We ran r2SCAN+rVV10 on CdI2-type iridium ditelluride and found that its distance between the nearest iridium and tellurium atoms is 2.65 Å.
When Zn₄Pd₂Ca (P4₂/mnm, No. 136) is calculated with DFT-r2SCAN, the distance between the nearest palladium and zinc atoms is 2.57 Å and the distance between the nearest calcium and palladium atoms is 2.90 Å.
When Pt₃Fe₁₃ (Amm2, No. 38) is calculated with DFT-r2SCAN, the total magnetic moment per atom is 2.40 μB per atom.
When mobile holes (h⁺) in Bi₂PrO₄Br (P4/mmm, No. 123) is calculated with DFT-HSE06, the S (600 K, doping 1e+18 cm⁻³) is 669 μV K⁻¹, the S (600 K, doping 1e+19 cm⁻³) is 471 μV K⁻¹, the S (600 K, doping 1e+20 cm⁻³) is 278 μV K⁻¹ and the S (600 K, doping 1e+21 cm⁻³) is 119 μV K⁻¹.
Experiment gives TiSi2 (Fddd) a Debye temperature of 727 K (single crystal, from elastic constants, Hill average of Nakamura's measured single-crystal elastic constants). When C49 titanium disilicide is calculated with DFT-r2SCAN, the phonon cutoff frequency is 474 1/cm, the mean vibrational frequency is 295 1/cm, the first-moment Debye temperature is 565 K, the width of the largest phonon bandgap is 0 1/cm, the vibrational energy at 0 K is 54.8 meV atom⁻¹ and the specific heat c_v at 298 K is 0.604 J g⁻¹ K⁻¹.
When Cu₄RhMg₅ (P4/mmm, No. 123) is calculated with DFT-r2SCAN, the shear modulus is 44.8 GPa, the Young modulus is 114 GPa, the transverse contraction ratio is 0.27, the volumetric mass density is 5.26 g/cm3, the hydrostatic bulk modulus is 84.4 GPa and the A^U is 1.7.
When PuTlNaCl₆ (P-31c, No. 163) is calculated with r2SCAN+rVV10, the average electron effective mass is 28.00 m_0.
We ran DFT-r2SCAN on Al₃Pd₄MgLa₂ (P-4m2, No. 115) and found that its DOS at the Fermi level is 0.68 per eV per atom.
We ran DFT-r2SCAN on the Cu(Cd) defect (site 1 of 3) in Cd₇MgO₈ (P3m1, No. 156) (7.14% Cu doping) and found that its cell parameter a is 7.140 Å, its length of lattice vector c is 5.551 Å, its average distance from the impurity site to the 4 nearest atoms is 1.972 Å and its relative change in mean atomic volume is -2.014 %.
When a Ti₆Mg₄O₄N₅(010) slab (Cmmm, No. 65) (slab: large) is calculated with DFT-r2SCAN, the meta-GGA (r2SCAN) adsorption energy for *H is 0.19 eV.
We ran DFT-r2SCAN on SnCo₃Si (R-3m, No. 166) and found that its maximum magnetic moment on an individual atom is 1.40 Bohr magnetons, its magnetisation μ_0M is 0.00 T, its magnitude of the spin polarisation P at the Fermi energy is 0.00 % and its lowest energy among non-FM spin configurations, referenced to FM is -19 meV per magnetic atom.
We ran AM05 on Ir₂RuW (Ama2, No. 40) (remark: doubtful) and found that its electronic density of states near the Fermi level (within about 0.2 eV) is 0.410 states/eV per atom.